DFT results

## Pt₆Mn₅Al in C2/m
MACE-MPA-0 (machine-learned potential) results
remark: not the ground state
VRH shear modulus G: 58.89 GPa
E_VRH: 157.1 GPa
Poisson's ratio (Voigt–Reuss–Hill average): 0.333
aggregate compressional wave velocity VP: 4.183 km/s
polycrystalline transverse sound velocity: 2.091 km/s
Debye characteristic temperature from elastic data: 282.4 K

## CsRbLi2Te2 in P4mm
MACE-MPA-0 (machine-learned potential) results
VRH shear modulus G: 10.88 GPa
E_VRH: 26.64 GPa
elastic stiffness constant C11: 37.80 GPa
elastic stiffness constant C12: 9.28 GPa
elastic stiffness constant C13: 9.04 GPa
elastic stiffness constant C33: 20.42 GPa

## ordered Zr₂Se₀.₅S₀.₅ in C2/m
PET-MAD-S 1.6 (machine-learned potential) results
VRH shear modulus G: 44.80 GPa
E_VRH: 117.8 GPa
maximum zone-centre vibrational frequency of the computational cell: 278.7 cm⁻¹
mixing enthalpy with respect to P63/mmc Zr₂S and P63/mmc Zr₂Se: 12.75 meV per atom
Poisson's ratio (Voigt–Reuss–Hill average): 0.315
aggregate compressional wave velocity VP: 5.180 km/s

## AuGa₅Te₈ in P4̄2m
PET-OMat-S (machine-learned potential) results
VRH shear modulus G: 15.51 GPa
E_VRH: 39.19 GPa
elastic stiffness constant C11: 41.02 GPa
elastic stiffness constant C12: 23.16 GPa
elastic stiffness constant C13: 19.01 GPa
elastic stiffness constant C33: 43.95 GPa

## Lu₃PbC in Pm3̄m, at the lattice parameters of Lu₃SnC
PET-OMat-S (machine-learned potential) results
VRH shear modulus G: 67.50 GPa
E_VRH: 162.8 GPa
elastic stiffness constant C11: 199.1 GPa
elastic stiffness constant C12: 38.60 GPa
elastic stiffness constant C44: 60.12 GPa
Poisson's ratio (Voigt–Reuss–Hill average): 0.205

## Ne in Fm3̄m
DFT (LDA) results
VRH shear modulus G: 3.63 GPa
E_VRH: 9.60 GPa
elastic stiffness constant C11: 11.73 GPa
elastic stiffness constant C12: 7.59 GPa
elastic stiffness constant C44: 5.28 GPa

## NaLaLi2Cl6 in R3
DFT-HSE06 results
VRH shear modulus G: 8.83 GPa
E_VRH: 22.76 GPa
elastic stiffness constant C11: 35.97 GPa
elastic stiffness constant C12: 17.63 GPa
elastic stiffness constant C13: 8.82 GPa
elastic stiffness constant C33: 24.61 GPa

## Ga₂BSb₃ in P3m1
PET-OMAD-S (machine-learned potential) results
VRH shear modulus G: 31.35 GPa
E_VRH: 80.10 GPa
elastic stiffness constant C11: 102.4 GPa
elastic stiffness constant C12: 35.72 GPa
elastic stiffness constant C13: 35.01 GPa
elastic stiffness constant C33: 126.3 GPa

## Zr₃Ta₃Ir₂ in Pmm2
PET-MAD-S 1.6 (machine-learned potential) results
VRH shear modulus G: 29.20 GPa
E_VRH: 82.28 GPa
Poisson's ratio (Voigt–Reuss–Hill average): 0.409
aggregate compressional wave velocity VP: 3.724 km/s
polycrystalline transverse sound velocity: 1.462 km/s
Debye characteristic temperature from elastic data: 187.4 K

## Ti₃NbAl₄ in C2
MACE-MPA-0 (machine-learned potential) results
VRH shear modulus G: 68.42 GPa
E_VRH: 174.6 GPa
Poisson's ratio (Voigt–Reuss–Hill average): 0.276
aggregate compressional wave velocity VP: 7.113 km/s
polycrystalline transverse sound velocity: 3.959 km/s
Debye characteristic temperature from elastic data: 516.9 K

## Mo₃Co in Pm3̄n
DFT-r2SCAN results
remark: doubtful
VRH shear modulus G: 113.0 GPa
E_VRH: 295.0 GPa
elastic stiffness constant C11: 469.6 GPa
elastic stiffness constant C12: 144.5 GPa
elastic stiffness constant C44: 88.25 GPa
Poisson's ratio (Voigt–Reuss–Hill average): 0.306

## wurtzite CdSe in P63mc, at 2 GPa
DFT-PBEsol results
VRH shear modulus G: 13.16 GPa
E_VRH: 36.86 GPa
elastic stiffness constant C11: 79.43 GPa
elastic stiffness constant C12: 55.29 GPa
elastic stiffness constant C13: 47.96 GPa
measured: CdSe (P63mc) at ambient pressure: shear modulus 15 GPa (polycrystal, 298 K), Young's modulus 50 GPa, C13 39.3 GPa (single crystal, 298 K); CdSe (hexagonal, P63mc) at ambient pressure: C12 45.16 GPa (single crystal, 298 K); CdSe (hexagonal, class 6mm, P63mc) at ambient pressure: C11 74 GPa

## Sr₂Li₂BiSbTe₆ in P1̄, periodic 2/2 multilayer
PET-OMAD-S (machine-learned potential) results
VRH shear modulus G: 15.59 GPa
E_VRH: 39.99 GPa
Poisson's ratio (Voigt–Reuss–Hill average): 0.283
aggregate compressional wave velocity VP: 3.017 km/s
polycrystalline transverse sound velocity: 1.661 km/s
Debye characteristic temperature from elastic data: 174.5 K

## CoPd₄Ni₂Fe in P4mm
EAM (force field) results
VRH shear modulus G: 53.72 GPa
E_VRH: 145.7 GPa
elastic stiffness constant C11: 253.3 GPa
elastic stiffness constant C12: 103.6 GPa
elastic stiffness constant C13: 152.3 GPa
elastic stiffness constant C33: 197.5 GPa

## elpasolite Cs₂KAlF₆
PET-OMAD-S (machine-learned potential) results
VRH shear modulus G: 20.05 GPa
E_VRH: 51.41 GPa
elastic stiffness constant C11: 71.59 GPa
elastic stiffness constant C12: 23.20 GPa
elastic stiffness constant C44: 17.68 GPa
Poisson's ratio (Voigt–Reuss–Hill average): 0.282

## pyrite-type RuS₂ in Pa3̄
r2SCAN+D3(BJ) results
VRH shear modulus G: 135.6 GPa
E_VRH: 328.6 GPa
elastic stiffness constant C11: 445.8 GPa
elastic stiffness constant C12: 61.85 GPa
elastic stiffness constant C44: 107.1 GPa

## LuSbO₃ in R3m
DFT-PBEsol results
VRH shear modulus G: 27.43 GPa
E_VRH: 73.44 GPa
maximum zone-centre vibrational frequency of the computational cell: 704.5 cm⁻¹
Poisson's ratio (Voigt–Reuss–Hill average): 0.339
aggregate compressional wave velocity VP: 4.032 km/s
polycrystalline transverse sound velocity: 1.991 km/s

## MgHfO₃ in R3̄
MACE-MPA-0 (machine-learned potential) results
VRH shear modulus G: 73.58 GPa
E_VRH: 188.5 GPa
elastic stiffness constant C11: 276.0 GPa
elastic stiffness constant C12: 114.4 GPa
elastic stiffness constant C13: 76.84 GPa
elastic stiffness constant C33: 218.5 GPa

## Sb₂Te₃ in P2₁/m
MACE-MPA-0 (machine-learned potential) results
VRH shear modulus G: 8.65 GPa
E_VRH: 22.33 GPa
Poisson's ratio (Voigt–Reuss–Hill average): 0.290
aggregate compressional wave velocity VP: 2.243 km/s
polycrystalline transverse sound velocity: 1.219 km/s
Debye characteristic temperature from elastic data: 122.9 K
measured: Sb2Te3 (R-3m): shear modulus 18 GPa (polycrystal, 300 K, resonant ultrasound), Young's modulus 45 GPa (polycrystal, 300 K, resonant ultrasound), longitudinal speed of sound 2.95 km/s (polycrystal, 300 K, resonant ultrasound), transverse speed of sound 1.75 km/s (polycrystal, 300 K, resonant ultrasound), Debye temperature 160 K

## ordered Ga₀.₂₅Al₀.₇₅N in Cm
DFT-r2SCAN results
VRH shear modulus G: 127.2 GPa
E_VRH: 317.1 GPa
Poisson's ratio (Voigt–Reuss–Hill average): 0.247
theoretical Vickers hardness (Hv, empirical model): 19.20 GPa
aggregate compressional wave velocity VP: 9.690 km/s

## Ca2BiNbO6 in C2/m
MACE-MPA-0 (machine-learned potential) results
VRH shear modulus G: 46.99 GPa
E_VRH: 125.5 GPa
Poisson's ratio (Voigt–Reuss–Hill average): 0.336
aggregate compressional wave velocity VP: 5.884 km/s
polycrystalline transverse sound velocity: 2.924 km/s
Debye characteristic temperature from elastic data: 401.1 K

## Zr6AuBi2 in P-62m
SevenNet-0 (machine-learned potential) results
VRH shear modulus G: 13.09 GPa
E_VRH: 37.54 GPa
elastic stiffness constant C11: 112.7 GPa
elastic stiffness constant C12: 95.19 GPa
elastic stiffness constant C13: 83.54 GPa
elastic stiffness constant C33: 107.3 GPa

## Ca₆HfSe₅S₃ in Fmm2
PET-OMAD-S (machine-learned potential) results
VRH shear modulus G: 30.40 GPa
E_VRH: 75.24 GPa
maximum zone-centre vibrational frequency of the computational cell: 279.1 cm⁻¹
mixing enthalpy with respect to Fm3̄m Ca₆HfS₈ and Fm3̄m Ca₆HfSe₈: 8.014 meV per atom
Poisson's ratio (Voigt–Reuss–Hill average): 0.237
aggregate compressional wave velocity VP: 4.702 km/s

## InCuGaF₆ in P312
PET-MAD-S 1.6 (machine-learned potential) results
VRH shear modulus G: 14.41 GPa
E_VRH: 39.79 GPa
elastic stiffness constant C11: 98.11 GPa
elastic stiffness constant C12: 73.34 GPa
elastic stiffness constant C13: 45.47 GPa
elastic stiffness constant C33: 47.29 GPa